{"formula": "Ni3Sn2Te2", "sg": "R-3m, rhombohedral", "xc": "PET-MAD-S 1.6 (machine-learned potential)", "lowest optical-branch frequency at the BZ center (negative for an imaginary mode) [cm-1]": -67.32}
{"formula": "AlBNP", "sg": "P3m1, trigonal", "case": "under 4 GPa", "xc": "DFT-PBEsol", "lowest optical-branch frequency at the BZ center (negative for an imaginary mode) [cm-1]": 174.5, "orientation-averaged phonon thermal conductivity at 300 K [W m⁻¹ K⁻¹]": 212.7, "phonon thermal conductivity κph in the plane normal to c at 300 K [W m⁻¹ K⁻¹]": 253.9, "lattice thermal conductivity parallel to c (300 K) [W m⁻¹ K⁻¹]": 130.5, "orientation-averaged phonon thermal conductivity at 300 K for isotopically pure material [W m⁻¹ K⁻¹]": 217.7}
{"formula": "HfZn3", "sg": "Fm-3m, cubic", "xc": "DFT-r2SCAN", "lowest optical-branch frequency at the BZ center (negative for an imaginary mode) [cm-1]": 131.6}
{"formula": "rhombohedral NaN3", "xc": "PET-OMat-S (machine-learned potential)", "lowest optical-branch frequency at the BZ center (negative for an imaginary mode) [cm-1]": 120.3}
{"formula": "WPtSi", "sg": "F-43m, cubic", "xc": "DFT-r2SCAN", "lowest optical-branch frequency at the BZ center (negative for an imaginary mode) [cm-1]": 174.4}
{"formula": "In2AlN3", "sg": "P-3m1, trigonal", "case": "+4.5% [0001]/[11-20] shear strain", "xc": "DFT-PBEsol", "lowest optical-branch frequency at the BZ center (negative for an imaginary mode) [cm-1]": 106.1, "orientation-averaged phonon thermal conductivity at 300 K [W m⁻¹ K⁻¹]": 6.814, "phonon thermal conductivity κph in the plane normal to c at 300 K [W m⁻¹ K⁻¹]": 6.894, "lattice thermal conductivity parallel to c (300 K) [W m⁻¹ K⁻¹]": 6.654, "orientation-averaged phonon thermal conductivity at 300 K for isotopically pure material [W m⁻¹ K⁻¹]": 6.818}
{"formula": "infinite-layer CaCuO2", "xc": "DFT (LDA)", "lowest optical-branch frequency at the BZ center (negative for an imaginary mode) [cm-1]": 120.7}
{"formula": "CdSiH3F3", "sg": "Pmmm, orthorhombic", "xc": "SevenNet-l3i5 (machine-learned potential)", "lowest optical-branch frequency at the BZ center (negative for an imaginary mode) [cm-1]": -643.6}
{"formula": "PtCu3", "sg": "Pm-3m, cubic", "case": "ε_[001] = +2.4%, uniaxial", "xc": "MEAM (force field)", "lowest optical-branch frequency at the BZ center (negative for an imaginary mode) [cm-1]": 100.8}
{"formula": "InAuPdSn", "sg": "P3m1", "xc": "PET-MAD-S 1.6 (machine-learned potential)", "lowest optical-branch frequency at the BZ center (negative for an imaginary mode) [cm-1]": 79.48}
{"formula": "Cd2ZnS3", "sg": "I-4m2, tetragonal", "xc": "DFT-PBEsol", "lowest optical-branch frequency at the BZ center (negative for an imaginary mode) [cm-1]": 47.65, "orientation-averaged phonon thermal conductivity at 300 K [W m⁻¹ K⁻¹]": 10.03, "phonon thermal conductivity κph in the plane normal to c at 300 K [W m⁻¹ K⁻¹]": 10.86, "orientation-averaged phonon thermal conductivity at 300 K for isotopically pure material [W m⁻¹ K⁻¹]": 10.52}
{"formula": "LiHgP", "sg": "F-43m", "case": "+1% biaxial strain in the (111) plane", "xc": "DFT-PBE", "lowest optical-branch frequency at the BZ center (negative for an imaginary mode) [cm-1]": 131.6}
{"formula": "hexagonal close-packed Zn", "xc": "DFT-PBEsol", "lowest optical-branch frequency at the BZ center (negative for an imaginary mode) [cm-1]": 73.10}
{"formula": "CoCuAl3", "sg": "P3m1, trigonal", "xc": "MACE-MPA-0 (machine-learned potential)", "lowest optical-branch frequency at the BZ center (negative for an imaginary mode) [cm-1]": 164.7}
{"formula": "hcp Hf", "sg": "P63/mmc", "case": "at 1.5 GPa", "xc": "DFT (LDA)", "lowest optical-branch frequency at the BZ center (negative for an imaginary mode) [cm-1]": 74.32}
{"formula": "ordered Cd0.5Zn0.5S", "sg": "P-4m2, tetragonal", "case": "(001) biaxial strain, ε∥ = +2.4%, ε⊥ = 0", "xc": "DFT-PBEsol", "lowest optical-branch frequency at the BZ center (negative for an imaginary mode) [cm-1]": 71.69}
{"formula": "ZrRuNb2N4", "sg": "P-6m2, hexagonal", "xc": "DFT-PBEsol", "lowest optical-branch frequency at the BZ center (negative for an imaginary mode) [cm-1]": -295.5}
{"formula": "Al2BAs3", "sg": "P3m1, trigonal", "case": "+2.4% [1-100]/[0001] shear strain", "xc": "DFT-PBEsol", "lowest optical-branch frequency at the BZ center (negative for an imaginary mode) [cm-1]": 60.45, "orientation-averaged phonon thermal conductivity at 300 K [W m⁻¹ K⁻¹]": 28.39, "phonon thermal conductivity κph in the plane normal to c at 300 K [W m⁻¹ K⁻¹]": 30.60, "lattice thermal conductivity parallel to c (300 K) [W m⁻¹ K⁻¹]": 23.98, "orientation-averaged phonon thermal conductivity at 300 K for isotopically pure material [W m⁻¹ K⁻¹]": 28.56}
{"formula": "Ti2TaRu3", "sg": "P4/mmm, tetragonal", "xc": "DFT-PBEsol", "lowest optical-branch frequency at the BZ center (negative for an imaginary mode) [cm-1]": 94.85, "ab-plane electron-phonon resistivity at 300 K [μΩ-cm]": 27.10, "e-ph resistivity at 300 K (I ∥ c) [μΩ-cm]": 35.24, "electron-phonon mass enhancement parameter λ": 0.558, "mean free path of electrons at 300 K [nm]": 8.890}
{"formula": "NbVC2", "sg": "P-6m2", "xc": "PET-OMat-S (machine-learned potential)", "lowest optical-branch frequency at the BZ center (negative for an imaginary mode) [cm-1]": 247.6}
{"formula": "LiHgN", "sg": "F-43m, cubic", "xc": "PET-OMAD-S (machine-learned potential)", "lowest optical-branch frequency at the BZ center (negative for an imaginary mode) [cm-1]": 157.0}
{"formula": "delafossite CuGaO2", "sg": "R-3m", "case": "at 5 GPa", "xc": "DFT-PBEsol", "lowest optical-branch frequency at the BZ center (negative for an imaginary mode) [cm-1]": 126.5, "phonon thermal conductivity κph in the plane normal to c at 300 K [W m⁻¹ K⁻¹]": 26.56}
{"formula": "greenockite (CdS)", "xc": "DFT-PBEsol", "lowest optical-branch frequency at the BZ center (negative for an imaginary mode) [cm-1]": 44.09, "orientation-averaged phonon thermal conductivity at 300 K [W m⁻¹ K⁻¹]": 14.05, "phonon thermal conductivity κph in the plane normal to c at 300 K [W m⁻¹ K⁻¹]": 13.85, "lattice thermal conductivity parallel to c (300 K) [W m⁻¹ K⁻¹]": 14.45, "orientation-averaged phonon thermal conductivity at 300 K for isotopically pure material [W m⁻¹ K⁻¹]": 14.80, "lab value": "thermal conductivity = 20 W/(m K) (283 K, handbook value), thermal conductivity = 14 W/(m K) (greenockite, in the basal plane), thermal conductivity = 20 W/(m K) (along c, 300 K)"}
{"formula": "Nb3MoN4", "sg": "P-6m2, hexagonal", "xc": "DFT-PBEsol", "lowest optical-branch frequency at the BZ center (negative for an imaginary mode) [cm-1]": 113.0, "ab-plane electron-phonon resistivity at 300 K [μΩ-cm]": 25.75, "e-ph resistivity at 300 K (I ∥ c) [μΩ-cm]": 104.6, "electron-phonon mass enhancement parameter λ": 0.421, "mean free path of electrons at 300 K [nm]": 6.027}